Simulation summary

tetragonal Ti₄Sr₃BaO₁₂ (P4/mmm) | r²SCAN | density 5.36 g/cm³
hexagonal IrAuS₂ (P6₃/mmc) | r²SCAN | hole mass (in the ab plane) 1.2 m_e | hole mass (along c) 0.39 m_e
Sc2S3-type Yb₂Se₃ | r²SCAN+rVV10 | states at Fermi level with spin-orbit coupling 0.96 per eV per atom
CdCl2-type NiI₂ | r²SCAN+U+rVV10 | spin moment of Ni 1.52 μB; vs measured: ordered moment 1.6 μB (for Ni, 4.2 K, neutron diffraction)
orthorhombic Fe₂MgO₅ (Cmcm), at 600 K | r²SCAN+U | median free path (heat carriers) 12 nm | median speed (heat carriers) 3.6 km/s | median lifetime (heat carriers) 2.7 ps
hexagonal ZnNi₆Mn (P6̄m2) | r²SCAN | nearest neighbours (Ni–Ni) 2.46 Å | nearest neighbours (Mn–Ni) 2.51 Å | nearest neighbours (Ni–Zn) 2.51 Å
rhombohedral ZrHfCTe (R3m) | r²SCAN | mean interband ε2 from 800 to 2500 nm 25
monoclinic NbTaIn₂O₈ (P2) | HSE | formation energy -2.39 eV per atom
tetragonal YLa₂Se (P4/nmm) | r²SCAN | bulk modulus 39 GPa
KLaO₂(0001)/AlInN₂(010) [wurtzite (10-10)] | r²SCAN+rVV10 | work of separation 0.316 J/m² | shortest distance across 3.06 Å | interface dipole -1.89 eV
tetragonal Pd₁₄MnNb (P4/mmm) | r²SCAN | quadrupole coupling size (Mn) 1.25 MHz | highest NQR line (Mn) 0.375 MHz
monoclinic C₅H₅AgO₄ (P2₁) | r²SCAN+rVV10 | gap slope with pressure -0.1 meV/GPa | calculated gap slope with log volume 0.00 eV | calculated least direct gap slope with log volume 0.99 eV | hydrostatic bulk modulus 17.1 GPa
In2Al4P3As3 (P3m1) | WC | calculated smallest direct gap 0.823 eV
tetragonal InCd₂Rh₃ (P4/mmm) | HSE | bulk modulus 156 GPa
DyPd2Si2 (I4/mmm) | r²SCAN | nearest neighbours (Si–Si) 2.32 Å | nearest neighbours (Pd–Si) 2.45 Å | nearest neighbours (Dy–Si) 3.14 Å
orthorhombic ZnHgSe₂ (Pmn2₁) | r²SCAN+rVV10 | hole mass (along a) 0.20 m_e | hole mass (along c) 0.93 m_e | hole mass (along b) 13 m_e